{"formula": "B20 PdAl", "xc": "DFT-r2SCAN", "electronic density of states at the Fermi level N(E_F) [per eV per atom]": 0.25}
{"formula": "Pb2ZnPuO8", "sg": "#12", "xc": "DFT-r2SCAN", "average volume per atom [Å3/atom]": 14}
{"formula": "GaTaO4", "sg": "C2/m", "xc": "DFT-r2SCAN", "calculated min. direct gap (incl. SOC) [eV]": 4.44}
{"formula": "alpha-PbO2-type germanium oxide", "sg": "#60", "xc": "DFT-r2SCAN", "Δa/a_0 in percent at a ΔV/V_0 of 1%": 0.37, "percent change in lattice parameter b per 1% change in volume": 0.35, "axial strain ε_c (%) at a volume strain of 1%": 0.28}
{"formula": "Ca2Ir2GaSn3", "sg": "#8", "xc": "DFT-r2SCAN", "imaginary part of the dielectric constant due to interband transitions at 0.5 eV": 36, "imaginary part of the dielectric constant due to interband transitions at 0.75 eV": 36, "imaginary part of the dielectric constant due to interband transitions at 1 eV": 22, "imaginary part of the dielectric constant due to interband transitions at 1.25 eV": 16, "imaginary part of the dielectric constant due to interband transitions at 1.5 eV": 19, "imaginary part of the dielectric constant due to interband transitions at 2 eV": 13}
{"formula": "film of Fm-3m NaF (100) on Fm-3m PbTe (100), fit 2", "xc": "r²SCAN+rVV10 with HSE06 band edges", "barrier height for holes going from NaF to PbTe [eV]": -4.23, "barrier height for electrons going from PbTe to NaF [eV]": 4.23}
{"formula": "Rb4Th2(P2Se6)3", "sg": "#2", "xc": "r²SCAN+rVV10", "average volume per atom [Å3/atom]": 29, "experiment": "Rb4Th2(P2Se6)3 (P1): volume = 28.71 Å³/atom (223 K, diffraction)"}
{"formula": "SnGa2O4", "sg": "Ama2", "case": "Cl substituting for O (site 1 of 3), 1 in 24", "xc": "DFT-HSE06", "calculated widest gap in the density of states around E_F [eV]": 3.608, "calculated energy separation between the highest filled and lowest empty states [eV]": 0.000}
{"formula": "α-beryllium iodide", "sg": "#72", "case": "point defect Al_Be, chemical potentials set by the host's decomposition products", "xc": "r²SCAN+rVV10 with HSE06 band edges", "formation energy (charge +1, Fermi level at VBM) [eV]": -1.35, "formation energy (charge 0, Fermi level at VBM) [eV]": 1.58, "formation energy (charge -1, Fermi level at VBM) [eV]": 4.72}
{"formula": "Sc5Ge2Bi", "sg": "#140", "xc": "DFT-r2SCAN", "volume scaling exponent of the magnetic moment": 0.10, "modulus of hydrostatic compression [GPa]": 76.7}
{"formula": "BeIn2SiN4", "sg": "I-42m", "xc": "DFT-r2SCAN", "bulk modulus K [GPa]": 174}
{"formula": "Mn3Pd12Te", "sg": "#123", "xc": "DFT-r2SCAN", "net magnetic moment μ [μB per atom]": 0.9}
{"formula": "LiLa2CuO2Te2", "sg": "#115", "xc": "r²SCAN+D4", "calculated E_g (direct) [eV]": 2.056}
{"formula": "antimony(III) sulfide", "sg": "#14", "xc": "r²SCAN+rVV10 and r²SCAN", "vibrational frequency with the highest IR intensity [cm⁻¹]": 231, "maximum IR mode intensity [km/mol]": 667, "ΣI_IR [km/mol]": 2012, "wavenumber of the highest-lying longitudinal polar phonon [cm⁻¹]": 349}
{"formula": "Ti2GaGe3", "sg": "#38", "xc": "r²SCAN with the coupling to phonons", "linear specific heat coefficient at the r2SCAN level [mJ/(mol K²)]": 5.44}
{"formula": "CoPdTeO6", "sg": "P-31c", "case": "at 600 K", "xc": "r²SCAN+U", "frequency at which the normalised accumulated lattice thermal conductivity reaches 50% [cm⁻¹]": 81, "frequency at which the normalised accumulated lattice thermal conductivity reaches 90% [cm⁻¹]": 210}